Calculated properties

Calculations on Cd2HgSSe2 (I-4m2) with PET-OMat-S (machine-learned potential) yield a bulk modulus B_0 of 45 GPa.
Calculations on a neutral Se-on-Hg antisite in MgHgSe2 (P3m1) (36-atom cell, from the pure elements) with SevenNet-0+D3(BJ) (machine-learned potential) yield an energy of formation of 1.1 eV.
Calculations on Ag3Br4K (Pm-3m) with PET-OMAD-S (machine-learned potential) (remark: doubtful: the cell and its end members may not have kept one structure) yield an energy of mixing ΔE_mix (reference states: AgBr and KBr, both in space group Fm-3m) of 76.72 meV per atom.
With BLYP, we obtain for α-NbPd3 an electronic density of states near the Fermi level (within about 0.2 eV) of 0.501 states/eV per atom and an average band velocity magnitude at E_F of 4.546 10⁵ m/s.
With r2SCAN meta-GGA, we obtain for Pb4OF6 (P-43m) a net spin moment of 0.0 μ_B/atom.
Calculations on AgNaS4Y2 (P2/m) with r2SCAN meta-GGA yield a mass per unit volume of 4.13 g/cc and a cohesive energy of 4.83 eV atom⁻¹.
With r²SCAN+rVV10, we obtain for PbICl (F-43m) a mass per unit volume of 5.95 g/cc, a formation energy with respect to competing phases of 126 meV per atom and a cohesive energy of 2.93 eV atom⁻¹.
With r²SCAN+rVV10, for the best-conducting or the mean polarisation, we obtain for BaLiPo3 (Cmcm) a lowest plasmon energy for the most conductive or the average polarisation of 2.69 eV.
Calculations on K3TlF4 (Pm-3m) with a calculation of effective masses (r²SCAN on HSE06's structure, without spin-orbit coupling) yield an avg. m_h* of 0.63 m_0, an electron DOS mass of 2.05 m_0, a minimum directional electron effective mass of 0.75 m_0, a maximum directional electron effective mass of 0.75 m_0, an energy of the next band above the CBM at the same k-point, relative to the CBM of 1.58 eV and a DOS effective mass m_d* for holes of 0.61 m_0.
With r²SCAN with spin-orbit coupling, we obtain for CaLu2Se4 (P2/m) a r2SCAN VBM valley splitting of 0.000 meV.
Calculations on A15 IrNb3 with DFT-LDA yield a mass per unit volume of 11.92 g/cc and a total DOS at the Fermi energy of 0.72 per eV per atom. In experiments on it, the density is 11.52 g/cm³.
Calculations on BeLi4N2 (R-3m) (start: r²SCAN) with G0W0 from r²SCAN yield a smallest direct energy gap from single-shot GW with r²SCAN orbitals and eigenvalues of 4.28 eV and a lowest direct bandgap relative to the fundamental bandgap (one-shot GW from r2SCAN) of 0.63 eV.
Calculations on CdO4Zn3 (Pm-3m) with DFT-LDA yield a Debye temperature derived from elastic moduli of 488.1 K.
With r²SCAN+U, we obtain for AcBaMn2O6 (Fm-3m) a highest magnetic moment on any atom of 3.18 μ_B, a magnetization of 0.66 T, an unsigned degree of spin polarisation at E_F of 100 % and an energy of the lowest non-ferromagnetic order relative to the ferromagnetic state of 44 meV per magnetic atom.
Calculations on AsCl6KRb2 (Fm-3m) with DFT (PBEsol) yield an E_form of -1.5 eV atom⁻¹.
Calculations on CuAu-ordered AlAs2Ga (P-4m2) with PET-OMat-S (machine-learned potential) yield a wavenumber of the lowest-lying optical phonon at the Brillouin zone centre (negative if imaginary) of 84.23 1/cm, a directionally averaged lattice thermal conductivity κ_L at room temperature of 34.60 W/mK, a 300 K lattice thermal conductivity (LTC) transverse to the c axis of 35.75 W/mK, a κ_L along the c axis at room temperature of 32.28 W/mK and an average κ_L at room temperature (isotopically pure) of 35.12 W/mK. When Al0.5Ga0.5As (alloy, F-43m) is measured, the thermal conductivity is 11 W/(m K) (alloy).
With HSE06 hybrid DFT, we obtain for BiRbSe2 (R-3m) a calculated bandgap energy of 1.7 eV.
Calculations on defect chalcopyrite In2Se4Zn with r²SCAN, of the electrons alone, at long wavelengths yield a double refraction of 0.007 and a real part of the refractive index of 2.623.
With r2SCAN meta-GGA, we obtain for CuInTi2 (I4/mmm) a basal-plane resistivity scaling figure of merit (ρ_0λ) of 5.734 10⁻¹⁶ Ω m² and an out-of-plane (c-axis) ρλ product of 12.41 10⁻¹⁶ Ω m².
Calculations on Li2Ti6O13 (C2/m) with HSE06 hybrid DFT yield a calculated direct gap E_g^dir of 4.69 eV, a mass per unit volume of 3.28 g/cc and a formation energy with respect to competing phases of 16 meV per atom. As measured, it has a band gap of 3.52 eV (powder).
Calculations on Al5CoTi (P4/mmm) with r2SCAN meta-GGA yield a net spin moment of 0.0 μ_B/atom.
Calculations on Bi3PZr5 (P63/mcm) with a learned potential, quasi-harmonic to first order, on a structure that the potential relaxed and DFT didn't yield a MLIP-predicted CLTE at room temperature, averaged over the three axes of 10.6 ×10⁻⁶ K⁻¹, a mean linear thermal expansion coefficient from 300 to 1000 K predicted by a machine-learning potential of 10.9 ×10⁻⁶ K⁻¹, a mean Grüneisen constant at room temperature using a machine-learned force field of 1.92, a MLIP-predicted isochoric thermal pressure coefficient at room temperature of 3.49 MPa/K, a linear thermal expansion coefficient along the a axis at room temperature from a machine-learning potential of 8.3 ×10⁻⁶ K⁻¹ and an α_b (300 K, MLIP) of 8.3 ×10⁻⁶ K⁻¹.
With PBE+D3(BJ), we obtain for a 2D slab of MoSSe (Imm2) (1-layer-thick film) a cleavage energy E_cl of 0.5 J m-2.
With r²SCAN+rVV10, we obtain for LaRu (Pm-3m) an E_form of 0.0 eV atom⁻¹.
Calculations on BaGaSi (P-6m2) with r²SCAN+rVV10 yield a mass per unit volume of 4.93 g/cc, a cohesive energy of 3.93 eV atom⁻¹ and a total DOS at the Fermi energy of 0.40 per eV per atom.
Calculations on B2NdRu2 (Fddd) with PET-OMat, quasi-harmonic to first order (on a structure that the potential relaxed and DFT didn't) yield a MLIP-predicted CLTE at room temperature, averaged over the three axes of 5.4 ×10⁻⁶ K⁻¹, a mean linear thermal expansion coefficient from 300 to 1000 K predicted by a machine-learning potential of 6.4 ×10⁻⁶ K⁻¹, a linear thermal expansion coefficient along the a axis at room temperature from a machine-learning potential of -4.1 ×10⁻⁶ K⁻¹, an α_b (300 K, MLIP) of 13.2 ×10⁻⁶ K⁻¹ and a thermal expansion coefficient along the c axis at room temperature from a machine-learned potential of 7.2 ×10⁻⁶ K⁻¹.
Calculations on PrPt (Pnma) with DFT (PBE) (remark: 4f levels left out) yield a calculated bandgap energy of 0.0 eV.
Calculations on Cu2Ga2SSe3 (C2) with r²SCAN+rVV10 yield a V/N of 21 Å3/atom.
With r²SCAN+rVV10, we obtain for NiTeO3 (Pnma) a mass per unit volume of 6.81 g/cc and a cohesive energy of 4.35 eV atom⁻¹.
With DFT (PBEsol), we obtain for AlBiS3 (R3c) a static relative permittivity of 31.
With r2SCAN meta-GGA, we obtain for LiMn2O6Sb (P312) a highest magnetic moment on any atom of 4.08 μ_B, a magnetization of 0.22 T and an energy of the lowest non-ferromagnetic order relative to the ferromagnetic state of -42 meV per magnetic atom.
With r2SCAN meta-GGA, we obtain for As2BaCu2 (I4/mmm) an electronic density of states near the Fermi level (within about 0.2 eV) of 0.458 states/eV per atom.